monoclinic La4IrSeS2 in P2/m, no. 10 by r2SCAN+rVV10 => volume per atom 26.7 A^3/atom
tetragonal RbAuF4 in P4/mmm, no. 123 by LDA => volume per atom 18.4 A^3/atom; vs lab value: RbAuF4 (I4/mcm): volume 18.86 Å³/atom (diffraction)
monoclinic MnFeSi2O6 in C2/c, no. 15, at 300 K by r2SCAN+U => lattice heat conductivity 4.6 W m⁻¹ K⁻¹, isotopically pure lattice thermal conductivity 4.6 W m⁻¹ K⁻¹, lattice thermal conductivity at a grain size of 100 nm 3.5 W m⁻¹ K⁻¹, lattice contribution to the thermal diffusivity 1.9 mm²/s, volumetric heat capacity at constant volume 2.45 MJ/(m³ K), C_v-weighted anharmonic phonon linewidth as % of frequency 2.3
rhombohedral ordered Mg0.5Zn0.5Se in R3m, no. 160 by r2SCAN+rVV10 shifted to the HSE06 gap => direct optical absorption onset E_onset at 1 μm⁻¹ 2.80 eV, calculated absorption threshold measured from the band-gap energy 0.03 eV, direct optical absorption onset E_onset at 10 μm⁻¹ 3.83 eV, α_direct at λ = 589 nm 0.00 per μm, limiting efficiency of a 0.5-micrometre-thick solar cell based on the direct absorption spectrum 6.9 %
rhombohedral ordered In0.75Ga0.25Se in R3m, no. 160 by PET-MAD-S 1.6+D3(BJ) (machine-learned potential) => Voigt–Reuss–Hill shear modulus 16.90 GPa, Young's modulus (Voigt–Reuss–Hill average) 42.80 GPa, elastic stiffness c11 74.99 GPa, elastic stiffness c12 23.42 GPa, elastic stiffness c13 12.02 GPa, elastic stiffness c33 43.20 GPa
monoclinic Li3SbO4 in P2/c, no. 13 by r²SCAN => electron effective mass at 2° from the normal to the ab plane 0.55 m₀, electron mass parallel to the b-axis 0.57 m₀, electron mass 2° off the a-axis 0.71 m₀
tetragonal Mg2Zn3SeS4 in I-4m2, no. 119, F_S, site 4f at 0 0.5 0.64 by r2SCAN with HSE06 band edges => emission FWHM at 300 K for hole capture in charge state -1 0.57 eV
SrCaGe2Se4 in P2/m, +2.4% biaxial strain in the (001) plane, other dimensions held by r²SCAN => lowest ω_opt(Γ) (< 0 if imaginary) -77.81 cm-1, direction-averaged optical dielectric constant 9.129, static refractive index n(0) averaged over directions 3.021